DFT results

| formula | space group | case | theory | remark | result | experiment |
|---|---|---|---|---|---|---|
| TiGe₂O₆ | C2/c | Ti-site Al | HSE06 | further charges may be stable | (+/-) thermodynamic transition level above the valence band edge 1.29 eV; (+/-) thermodynamic transition level below the conduction band edge 3.84 eV | - |
| NbCoAs | Pnma | - | r2SCAN | - | ρ 9.01 g cm⁻³; energy relative to competing phases 32 meV/atom; crystal binding energy relative to isolated atoms 5.17 eV/atom; N(EF) 0.40 per eV per atom | - |
| MoTeSe/WSeS vdW heterojunction | - | - | r2SCAN+rVV10 | - | interlayer binding energy 17.45 meV/Å^2; interface spacing 3.443 Å; potential step due to the interface dipole -0.008 eV | - |
| Sr6Al7O16F | I-42d | (110) surface, ending in O (out of AlO) over half a plane of Al2O4, Al, O, SrO2, Al (out of AlO) and Sr, from the bulk band edges | HSE06 | - | VBM depth below vacuum 6.86 eV | - |
| Pd₅CuGe | C2/c | - | r2SCAN | - | free-carrier plasma frequency 3.90 eV; Fermi velocity vF (rms) 4.88 ×10⁵ m/s; product of electrical resistivity ρ and carrier mean free path λ 17.0 ×10⁻¹⁶ Ω m²; lowest plasma frequency ωp 3.33 eV; ħω_p (max) 4.37 eV; best-axis ρλ 15.0 ×10⁻¹⁶ Ω m² | - |
| RhAs₂ | P2₁/c | at 300 K | r2SCAN | - | lattice thermal conductivity 29 W/(m·K); κ_lat without phonon-isotope scattering 29 W/(m·K); lattice thermal conductivity of a polycrystal with 100 nm grains 15 W/(m·K); lattice thermal diffusivity αL 13 mm²/s; constant-volume heat capacity 2.18 MJ/(m³ K); Cv-weighted anharmonic phonon linewidth as % of frequency 0.22 | - |
| K2HfSnTe4 | P2/m | - | r2SCAN+rVV10 shifted to the HSE06 gap | - | refractive index na at 589 nm 2.41; refractive index nb at 589 nm 2.54; index of refraction at 589 nm for light polarized perpendicular to the ab-plane 2.97 | - |
| RbAlPH | P6₃mc | - | PBEsol | - | hole conductivity effective mass (directional harmonic mean) 0.912 m_0; Voigt–Reuss–Hill shear modulus 26.03 GPa; polycrystalline Young's modulus (Hill) 64.39 GPa; elastic tensor component C11 88.05 GPa; elastic tensor component C12 33.95 GPa | - |
| Pb2MgZn7Sn2O8 | P1 | (001) surface | r2SCAN | on the ZnO side of (001), O next to Zn, H to O and Zn | dissociation barrier of adsorbed H₂O (r2SCAN) 0.23 eV; transition-state (TS) energy for H₂O splitting at the r2SCAN level -0.39 eV | - |
| IrF₃ | R-3c | - | HSE06 | - | calculated smallest valence-to-conduction band separation at the same k-point 3.35 eV; calculated energy gap including spin-orbit interaction 3.11 eV; calculated min. direct gap (incl. SOC) 3.18 eV | - |
| Eu(NO3)3 | P21/c | - | r2SCAN+rVV10 | - | spin splitting between the valence band edges 0.32 eV; onset of opposite-spin states above the bottom of the conduction band 3.25 eV | - |
| amorphous As10Se60S30 | - | - | r2SCAN+rVV10 | a learned potential made the glass | phonon heat capacity Cv(500 K) in the harmonic approximation 0.376 kJ/(kg K); phonon heat capacity Cv(600 K) in the harmonic approximation 0.379 kJ/(kg K) | - |
| Mn₇Ru | I4/mmm | - | MACE-MPA-0 (machine-learned potential) | not the ground state | K0 140 GPa | - |
| ZnAl₂Se₄ | Fd-3m | - | r2SCAN | - | V/N 21.2 Å^3/atom | ZnAl2Se4 (I-4): volume = 23.58 Å³/atom (diffraction) |
| amorphous Sr₂₀Ti₂₀O₆₀ (at.%) | - | Ti-site Ge | HSE06 | this method missed its lab check; a learned potential made the glass | standard deviation of the vertical -2 → -1 trap level above the valence band edge, taken over sites 0.19 eV | - |
| Y2BiNiO6 | P1 | - | r2SCAN+U+rVV10 | - | ΔHf -2.56 eV/atom | - |
| AgIn₄GaSe₈ | P-42m | - | r2SCAN+rVV10 | - | average Bader charge of Ag 0.28 e; average Bader charge of In 1.12 e; average Bader charge of Ga 1.07 e; average Bader charge of Se -0.73 e | - |
| NdS(100) deposited on NaNO₃(10-14) | - | - | r2SCAN+rVV10 | - | d_min (film–substrate) 2.03 Å; interface dipole potential step ΔV -1.00 eV | - |
| HfTe₅ | Cmcm | at 600 K | r2SCAN+rVV10 | - | a-axis lattice thermal conductivity 1.9 W/(m·K); lattice thermal conductivity along the b axis 0.34 W/(m·K); c-axis lattice thermal conductivity 0.97 W/(m·K) | - |
| L10 FePt | P4/mmm | dilute solid solution of yttrium | r2SCAN | it replaces Fe; with a chemical potential of -0.43 eV for the replaced atom | enthalpy of dissolution of the solute from its elemental form -1.20 eV | - |
| RbPbBr₃ | Pnma | - | HSE06 | - | calculated smallest valence-to-conduction band separation at the same k-point 3.75 eV; calculated energy gap including spin-orbit interaction 3.11 eV | - |
| CoTe₅ | P2/m | at 3 GPa | PBEsol | - | min. optical phonon freq. at Γ (imag. as negative) -55.29 cm^-1 | - |
| BaCuAuSn₂ | I-4m2 | - | r2SCAN | - | ρ × λ (worst axis) 16.5 ×10⁻¹⁶ Ω m² | - |
| NbVI₆ | P-31m | neutral interstitial Li atom, 24-atom cell | HSE06+SOC | - | net spin magnetic moment per cell 5.099 μ_B; largest local spin magnetic moment μ_spin 2.513 μ_B; maximum absolute m_orb over all atomic sites 0.269 μ_B | - |
| ZrPtGa | P63/mmc | +1.5% uniaxial strain along [11-20], other dimensions held | r2SCAN | - | min. optical phonon freq. at Γ (imag. as negative) 39.33 cm^-1 | - |
| TaSi₂(10-10) deposited on HgF₂(110) | - | - | r2SCAN+rVV10 | - | d_min (film–substrate) 1.64 Å; interface dipole potential step ΔV -1.74 eV | - |
| LaGaP | C2/m | - | r2SCAN+rVV10 | - | ε1 at 633 nm 2.4; imaginary part of the relative permittivity at 633 nm 5.3 | - |
| Ba₂Y(CO₃)₂F₃ | Pbcn | O-site N, site 8d at 0.2 0.12 0.86, in the growth that favours it most | r2SCAN with HSE06 band edges | - | defect formation energy with EF halfway between the VBM and CBM 2.33 eV | - |
| Li2GaAlSe4 | I-42m | - | r2SCAN | - | min. optical phonon freq. at Γ (imag. as negative) 85.78 cm^-1 | - |
| Sr5Al9 | R-3m | - | r2SCAN | - | root-mean-square displacement of Sr along one axis at 0 K 0.045 Å; root-mean-square displacement of Al along one axis at 0 K 0.058 Å | - |
| VFeRu₃ | P-1 | - | r2SCAN | - | electronic DOS at the Fermi energy 0.81 per eV per atom | - |
| CsMn₂V₂O₇Cl | Pma2 | - | r2SCAN+U | - | K0 44 GPa | - |